Simulation summary

Task: estimate the r2SCAN+rVV10 result for α-BiI.
Answer: E_f -0.3 eV atom⁻¹

Task: estimate the DFT-r2SCAN result for a statistically disordered mixed crystal of ScS1−xPx (x = 0.267) [#225].
Answer: E_f -2.0 eV atom⁻¹

When GaS (P63/mmc) is measured, the formation enthalpy is -210 kJ/mol (298 K, thermochemical tables).
Q: What does optB88-vdW give for GaS [#166]?
A: The E_f is -0.7 eV atom⁻¹.

As measured, Li3As (P63/mmc) has a formation enthalpy of -340 kJ/mol.
Task: estimate the MS0 result for Li3As [#225].
Answer: E_f -0.8 eV atom⁻¹

Q: What does DFT-r2SCAN give for La6Zn3Al [#11]?
A: The E_f is -0.3 eV atom⁻¹.

Task: estimate the vdW-DF2 result for Rb2Na2Mg3ZnAs4 [#42].
Answer: E_f -0.6 eV atom⁻¹

Q: What does DFT-r2SCAN give for Mg4CdSnS6 [#10]?
A: The E_f is -1.3 eV atom⁻¹.

Q: What does PET-OMat-S (machine-learned potential) give for HfCrNi6 [#25]?
A: The E_f is -0.2 eV atom⁻¹.

Q: What does DFT-r2SCAN give for HgZnS2 [#33]?
A: The E_f is -0.6 eV atom⁻¹.

Task: estimate the DFT (LDA) result for PbGe2Si3N8 [#166].
Answer: E_f -0.5 eV atom⁻¹

Task: estimate the DFT-r2SCAN result for Sc4CSb2 [#139].
Answer: E_f -1.0 eV atom⁻¹

Task: estimate the SevenNet-l3i5+D3(BJ) (machine-learned potential) result for Rb3SbO4 [Imm2].
Answer: E_f -1.6 eV atom⁻¹

Q: What does DFT-r2SCAN give for TiNi5Ge [#123]?
A: The E_f is -0.3 eV atom⁻¹.

Task: estimate the r2SCAN+U+rVV10 result for Co2TeO6 [R-3].
Answer: E_f -1.1 eV atom⁻¹

Task: estimate the r2SCAN+D3(BJ) result for Ga2AlP3 [#36] (remark: doubtful: it includes the strain energy of another functional's geometry).
Answer: E_f -0.6 eV atom⁻¹

Task: estimate the DFT-r2SCAN result for LiTiGa6 [P4/mmm].
Answer: E_f -0.3 eV atom⁻¹

Task: estimate the r2SCAN+rVV10 result for Mg2Sn2AsP3 [C2].
Answer: E_f -0.4 eV atom⁻¹

Task: estimate the vdW-DF result for V4W5 [#139] (remark: doubtful: it includes the strain energy of another functional's geometry).
Answer: E_f -0.1 eV atom⁻¹

Q: What does DFT-r2SCAN give for Li2Zn2S3 [#137]?
A: The E_f is -1.1 eV atom⁻¹.

Q: What does DFT-HSE06 give for Tl2ZrBr6 [#12]?
A: The E_f is -1.4 eV atom⁻¹.

Q: What does vdW-DF-C09 give for CaTa2O6 [#12]?
A: The E_f is -3.3 eV atom⁻¹.

Task: estimate the DFT-r2SCAN result for a statistically disordered mixed crystal of (GdxLa1−x)2CuO4 (x = 0.625) [#139].
Answer: E_f -2.9 eV atom⁻¹

Q: What does DFT (LDA) give for PdAu3In2 [#12] (remark: doubtful: it includes the strain energy of another functional's geometry)?
A: The E_f is -0.2 eV atom⁻¹.

Q: What does vdW-DF3-opt1 give for TaSi2C3 [#36] (remark: doubtful: it includes the strain energy of another functional's geometry)?
A: The E_f is 0.0 eV atom⁻¹.

Q: What does r2SCAN+rVV10 give for KAgPo [#129]?
A: The E_f is -0.6 eV atom⁻¹.

Q: What does DFT-r2SCAN give for FePdAs [#6]?
A: The E_f is -0.1 eV atom⁻¹.

Q: What does r2SCAN+rVV10 give for H3TeSBr3 [P1]?
A: The E_f is -0.2 eV atom⁻¹.

Task: estimate the r2SCAN+rVV10 result for Cs3Ce2ScS6 [#12].
Answer: E_f -2.1 eV atom⁻¹

Task: estimate the DFT-r2SCAN result for MgRhPt2 [#65].
Answer: E_f -0.5 eV atom⁻¹

Q: What does DFT-r2SCAN give for Hf2Fe3Sn [#194]?
A: The E_f is -0.2 eV atom⁻¹.

Q: What does DFT-r2SCAN give for Ba2Rh3Sn [R-3m]?
A: The E_f is -0.4 eV atom⁻¹.

Task: estimate the r2SCAN+U result for CuAsTeO6 [#163].
Answer: E_f -1.1 eV atom⁻¹